{"formula": "Zn2Mn3O5", "sg": "Cm", "xc": "PET-OMat, quasi-harmonic to first order, on a structure that the potential relaxed and DFT didn't", "mean linear thermal expansivity at 300 K calculated with a machine-learned force field (MLFF) [10⁻⁶/K]": 4.5, "mean αL (ML potential, 300–1000 K) [10⁻⁶/K]": 6.0, "Grüneisen parameter γ at 300 K (MLIP)": 0.57, "constant-volume temperature derivative of pressure at 300 K from a machine-learned force field [MPa/K]": 1.46, "αa(300 K) from a machine-learned interatomic potential [10⁻⁶/K]": 7.3, "b-axis CTE at 300 K (ML potential) [10⁻⁶/K]": 7.3, "lab value": "Mn0.6Zn0.4O (alloy, Fm-3m): linear thermal expansion coefficient = 10.5 10⁻⁶/K (298 K, synchrotron powder XRD)"}
{"formula": "36H-carborundum", "xc": "r2SCAN+rVV10", "total magnetic moment per atom [Bohr magnetons per atom]": 0.00}
{"formula": "NaC₈", "sg": "No. 160", "xc": "r2SCAN+rVV10", "mass per unit volume [g/cm³]": 2.01, "formation energy with respect to competing phases [meV/atom]": 28, "cohesion energy [eV atom⁻¹]": 6.95, "density of states at the Fermi level [per eV per atom]": 0.27}
{"formula": "rock-salt TaC", "sg": "Fm-3m", "case": "at 2 GPa", "xc": "LDA (VWN)", "average DOS within approximately ±0.2 eV of the Fermi level [states/eV per atom]": 0.309, "avg. Fermi velocity vF [10⁵ m/s]": 9.734}
{"formula": "wurtzite boron monophosphide", "case": "at a pressure of 6 GPa", "xc": "LDA", "lowest zone-centre optic mode frequency (negative when imaginary) [cm^-1]": 210.8}
{"formula": "antifluorite Mg2Sn", "sg": "Fm-3m", "xc": "PET-OMat-S (machine-learned potential)", "lowest zone-centre optic mode frequency (negative when imaginary) [cm^-1]": 174.1}
{"formula": "Sc₃Ga₃Al₂O₁₂", "sg": "No. 230", "xc": "PBEsol", "calculated direct gap Eg^dir [eV]": 3.91}
{"formula": "SrCuF₄", "sg": "No. 140", "xc": "PBE", "mass per unit volume [g/cm³]": 4.24, "formation energy with respect to competing phases [meV/atom]": -11, "cohesion energy [eV atom⁻¹]": 4.37}
{"formula": "RbSe₃Cl", "sg": "No. 160", "xc": "PBEsol", "ΔHf [eV atom⁻¹]": -0.42}
{"formula": "Sn₂GeSiC₂N₈", "sg": "No. 6", "xc": "LDA", "remark": "doubtful", "harmonic mean of the directional hole effective masses [m0]": 2.074}
{"formula": "BeTe (beryllium telluride)", "sg": "No. 216", "xc": "HSE06", "calculated bandgap [eV]": 2.62, "lab value": "band gap = 2.8 eV"}
{"formula": "CaPbZrTiO₆", "sg": "No. 38", "xc": "PBEsol", "remark": "doubtful", "harmonic mean of the directional hole effective masses [m0]": 1.701}
{"formula": "TaMo₃", "sg": "No. 65", "xc": "LDA", "volume [Å^3/atom]": 15.5}
{"formula": "CaZnOS (calcium zinc oxysulfide)", "sg": "No. 186", "xc": "HSE06", "calculated direct gap Eg^dir [eV]": 4.04, "lab value": "optical gap = 4.5 eV (the peak of the host exciton's band, not its onset, at 10 K, by luminescence excitation spectroscopy, on a powder)"}
{"formula": "B1 scandium(III) nitride", "case": "at a pressure of 3 GPa", "xc": "PBEsol", "Hill-averaged Poisson ratio": 0.197, "longitudinal wave speed cL in a polycrystal [km s⁻¹]": 10.14, "polycrystalline shear wave velocity [km s⁻¹]": 6.229, "θD^el [K]": 919.4, "lab value": "ScN (Fm-3m) at ambient pressure: Debye temperature = 721 K"}
{"formula": "Ta₅GeB₂", "sg": "No. 140", "xc": "r2SCAN", "mass per unit volume [g/cm³]": 14.64, "formation energy with respect to competing phases [meV/atom]": -52, "cohesion energy [eV atom⁻¹]": 7.66, "density of states at the Fermi level [per eV per atom]": 0.30}
{"formula": "Heusler YAu₂In", "sg": "No. 225", "xc": "LDA", "volume [Å^3/atom]": 19.7, "lab value": "volume = 20.47 Å³/atom (diffraction)"}
{"formula": "LiV(PO4)F", "sg": "P-1", "xc": "r2SCAN", "mass per unit volume [g/cm³]": 3.28, "formation energy with respect to competing phases [meV/atom]": -13, "cohesion energy [eV atom⁻¹]": 5.45}
{"formula": "BaAg2Sn2", "sg": "I4/mmm", "xc": "r2SCAN", "rigidity modulus [GPa]": 19, "Young's modulus E [GPa]": 50}
{"formula": "LiAg₂AlF₆", "sg": "No. 225", "xc": "HSE06", "calculated direct gap Eg^dir [eV]": 4.85}
{"formula": "LiMn₂Ir₄Ga", "sg": "No. 166", "xc": "r2SCAN", "mass per unit volume [g/cm³]": 14.92, "formation energy with respect to competing phases [meV/atom]": 51, "cohesion energy [eV atom⁻¹]": 5.32, "density of states at the Fermi level [per eV per atom]": 0.49}
{"formula": "TiBi", "sg": "No. 129", "xc": "r2SCAN", "total magnetic moment per atom [Bohr magnetons per atom]": 0.00}
{"formula": "Ti₂Os", "sg": "No. 63", "xc": "PBEsol", "total magnetic moment per atom [Bohr magnetons per atom]": 0.00}
{"formula": "zincblende boron monoarsenide", "xc": "LDA", "harmonic mean of the directional hole effective masses [m0]": 0.239}